Simulation summary

At the r²SCAN level, chalcopyrite CdGeP2 (I-42d) shows a maximum longitudinal piezoelectric stress coefficient of 0.07 C m⁻², a longitudinal d_max of 0.7 pC/N, a maximum piezoelectric strain constant in shear of 2.4 pC/N, a magnitude of dh of 0.0 pC/N, a maximum longitudinal piezoelectric voltage coefficient of 5.9 mV m/N and a largest electromechanical coupling k_t² of 0.0 %.
At the r²SCAN level, cubic BSnY3 (Pm-3m) shows an average Bader charge of Y of 1.56 e, an average Bader charge of Sn of -2.21 e and an average Bader charge of B of -2.47 e.
At the r²SCAN+D4 level, a Ca_Ba center (site 1 of 2) in monoclinic Ba2O3Zn (C2/c) (site fraction 1/8) shows a calculated maximum bandgap in the neighbourhood of the Fermi energy of 3.422 eV and a calculated energy separation between the highest filled and lowest empty states of 3.422 eV.
According to r²SCAN, tetragonal Ag3Zr (I4/mmm) has an enthalpy of formation of 0.02 eV/atom.
According to LDA, AuI (C2/m) has a volume per atom of 32.4 Å³ per atom. As measured, AuI (P42/ncm) has a volume of 32.48 Å³/atom (diffraction).
At the r²SCAN+rVV10 with HSE06 band edges level, fcc Co(100) on orthorhombic BaTiO3(100) (remark: this method failed a lab check: a barrier's change between two metals on one substrate) shows a barrier height ΦBn of 0.55 eV and a barrier height ΦBp of 2.96 eV.
According to r²SCAN, tetragonal AlFe2GaMn2Ni2 (P-4m2) has a plasma energy of 3.51 eV, an rms electron group velocity at EF of 3.19 ×10⁵ m/s, a ρ·λ of 13.7 ×10⁻¹⁶ Ω m², a plasma frequency along the direction where it is lowest of 3.50 eV, an ωp,max of 3.54 eV and a ρ0λ along the best axis of 13.6 ×10⁻¹⁶ Ω m².
According to r²SCAN, Al on Si's site next to interstitial K in α-quartz SiO2 (P3221) (remark: the host may rearrange around Al_Si–K_i(-2); some electrons of Al_Si–K_i(-2) may be the host's own; the host may rearrange around K_i(-1)) has an E_bind (Al_Si^- + K_i^- -> (Al_Si-K_i)^2-, positive = bound) of 0.00 eV.